Computed values

Compound; Space group; System; Method; Remark; Result; expt.
Rh₂Cu; #164; -; anisotropic Eliashberg theory in r²SCAN; -; superconducting transition temperature from anisotropic Eliashberg theory in r2SCAN, including any correction for spin-orbit coupling 0.0 K; -
Mn(SeO₃)₂; #14; at T = 300 K; r²SCAN+U; -; "median heat-carrier MFP 73 nm; median group velocity of heat-carrying phonons 2.9 km s⁻¹; τ_median of heat-conducting phonons 23 ps"; -
MgAg₆Zn₅; #71; -; r2SCAN meta-GGA; -; "mean Bader effective charge Q_B of Mg 1.59 e; mean Bader effective charge Q_B of Ag -0.47 e; mean Bader effective charge Q_B of Zn 0.25 e"; -
Ca₃SnO(110) with a Rb₂HgO₂(001) overlayer; -; -; r²SCAN+rVV10 with HSE06 band edges; -; "hole barrier from Rb₂HgO₂ into Ca₃SnO -3.10 eV; electron barrier from Ca₃SnO into Rb₂HgO₂ 0.05 eV"; -
Cs₄RbCuSb₂; #166; uniaxial ε_[11̄00] = +2%, ε_⊥ = 0; DFT-LDA; doubtful: the gap is so narrow that the bands may be inverted; CBM effective mass 0.16 mₑ; -
AuTaO₃; #167; in the AgTaO₃ lattice; r2SCAN meta-GGA; doubtful: two programs disagree under PBEsol; lowest zone-center optical phonon frequency (negative if imaginary) -50.89 cm^-1; -
Tl₆RuF₁₂; #2; -; r2SCAN meta-GGA; -; "mean Bader effective charge Q_B of Tl 1.04 e; mean Bader effective charge Q_B of Ru 2.20 e; mean Bader effective charge Q_B of F -0.70 e"; -
Gd2O2Te; I4/mmm; -; r2SCAN meta-GGA; -; magnetization M 0.00 μ_B/atom; -
LiCN; #62; -; DFT (PBEsol); doubtful; "direction-averaged hole mass m_h (harmonic mean) 6.157 mₑ; Poisson's ratio (Voigt–Reuss–Hill average) 0.292; polycrystalline longitudinal elastic wave velocity v_l 3.563 km s⁻¹"; -
ZnAl₂GeN₄; #121; holes; HSE06 + spin-orbit coupling; -; "thermoelectric power at 600 K and a carrier density of 1e+18 cm⁻³ 774 μV/K; thermoelectric power at 600 K and a carrier density of 1e+19 cm⁻³ 576 μV/K; thermoelectric power at 600 K and a carrier density of 1e+20 cm⁻³ 380 μV/K; thermoelectric power at 600 K and a carrier density of 1e+21 cm⁻³ 202 μV/K"; -
Na₂BiInTe₄; #10; -; HSE06 hybrid DFT; -; CBM effective mass 0.29 mₑ; -
Co₇Pd; #187; -; r2SCAN meta-GGA; -; "mean Bader effective charge Q_B of Co 0.08 e; mean Bader effective charge Q_B of Pd -0.59 e"; -
SrAu₂GaAl; #119; -; MACE-MPA-0 (machine-learned potential); without LO-TO splitting; highest phonon wavenumber at q = 0 (without LO–TO splitting) 229 cm^-1; -
Mg₂ZnMnO₄; #121; -; r²SCAN+U; -; compression modulus 130 GPa; -
amorphous Zn₀.₆Al₀.₄O₁.₂; -; -; r²SCAN+rVV10; "a learned potential made the glass; this method failed its lab check; its conductivities tend to be low"; "Allen-Feldman thermal conductivity at 100 K 0.442 W m⁻¹ K⁻¹; Allen-Feldman thermal conductivity at 150 K 0.597 W m⁻¹ K⁻¹; Allen-Feldman thermal conductivity at 200 K 0.706 W m⁻¹ K⁻¹; Allen-Feldman thermal conductivity at 250 K 0.782 W m⁻¹ K⁻¹; Allen-Feldman thermal conductivity at 400 K 0.906 W m⁻¹ K⁻¹; Allen-Feldman thermal conductivity at 500 K 0.946 W m⁻¹ K⁻¹"; -
Sr₂AuAs; #160; -; PET-MAD-S 1.6 (machine-learned potential); -; heat of formation -1.05 eV atom⁻¹; -
Mo2Si; I4/mcm; -; PBEsol with the coupling to phonons; -; γ 9.03 mJ/(mol K²); -
Ta₂CrB₂; #127; (110) surface plane, terminated by Ta over 2 Cr; r2SCAN meta-GGA; -; work function Φ 4.74 eV; -
CdH2SeBr2; Cmc21; -; r²SCAN+rVV10; -; "⟨V_Bader⟩(Cd) 18.8 Å3; ⟨V_Bader⟩(H) 6.4 Å3; ⟨V_Bader⟩(Se) 29.7 Å3; ⟨V_Bader⟩(Br) 37.0 Å3"; -
Mg₃Cd₂ZnSe₆; #115; -; PET-OMat-S (machine-learned potential); -; "lowest zone-center optical phonon frequency (negative if imaginary) 34.87 cm^-1; κ_l,avg (300 K) 5.942 W m⁻¹ K⁻¹; in-plane (⊥ c) lattice thermal conductivity at 300 K 6.831 W m⁻¹ K⁻¹; phonon thermal conductivity along the c-axis at 300 K 4.164 W m⁻¹ K⁻¹; Tr(κ_L)/3 at 300 K with zero isotopic mass variance 6.168 W m⁻¹ K⁻¹"; -
Pb₂(BO₃)Br; #150; negative charge carriers (e⁻); r²SCAN + spin-orbit coupling; -; "thermoelectric power at 300 K and a carrier density of 1e+18 cm⁻³ -600 μV/K; thermoelectric power at 300 K and a carrier density of 1e+19 cm⁻³ -402 μV/K; thermoelectric power at 300 K and a carrier density of 1e+20 cm⁻³ -214 μV/K; thermoelectric power at 300 K and a carrier density of 1e+21 cm⁻³ -73 μV/K"; -
Si₃Te₄; #166; -; r²SCAN+D4; -; "theoretical density 5.51 g/cm^3; energy relative to competing phases 206 meV/atom; electronic DOS g(E_F) 0.45 per eV per atom"; -
BaAg₂BiAs; #129; -; r²SCAN+rVV10; -; cell volume per atom 25.8 Å3/atom; -
VNi2Ag; P4/mmm; on the lattice of VPd2Ag; DFT (PBEsol); -; lowest zone-center optical phonon frequency (negative if imaginary) 60.37 cm^-1; -
CoPd₂Zn; #99; biaxial ε_∥ = -0.75%, (001) plane; DFT (PBEsol); -; strain along the (001) plane normal 1.212 %; -
Pd₂B; #58; -; r2SCAN meta-GGA; -; "theoretical density 9.76 g/cm^3; energy relative to competing phases -32 meV/atom; E_coh 5.07 eV atom⁻¹; electronic DOS g(E_F) 0.26 per eV per atom"; density = 9.93 g/cm³ (orthorhombic, theoretical density)
film of YbPd(111) on hexagonal CdSe(101̄0); -; -; r²SCAN+rVV10; -; minimum distance across the interface d_min 2.65 Å; -
Gd2Tl; P63/mmc; -; r2SCAN meta-GGA; -; cell volume per atom 29.1 Å3/atom; volume = 28.34 Å³/atom (diffraction)
LuInO3; P63cm; -; r²SCANh; -; cell volume per atom 13.5 Å3/atom; -
Co₂MnNiB₂; #42; +0.75% shear deformation between [001] and [100]; DFT (PBEsol); -; lowest zone-center optical phonon frequency (negative if imaginary) 119.5 cm^-1; -
C₁₃H₉CoN₅O₅; #15; -; r²SCAN+rVV10; -; "mean Bader effective charge Q_B of Co 1.43 e; mean Bader effective charge Q_B of C 0.47 e; mean Bader effective charge Q_B of O -0.86 e; mean Bader effective charge Q_B of N -0.89 e; mean Bader effective charge Q_B of H 0.13 e"; -
amorphous C-B-Si (15 at.% B and 5 at.% Si, balance C, mass density 2.049 g cm⁻³); -; -; r²SCAN+rVV10; "a learned potential made the glass; this method failed its lab check; its conductivities tend to be low"; "Allen-Feldman thermal conductivity at 300 K 1.59 W m⁻¹ K⁻¹; heat diffusivity at 300 K 0.928 mm²/s"; -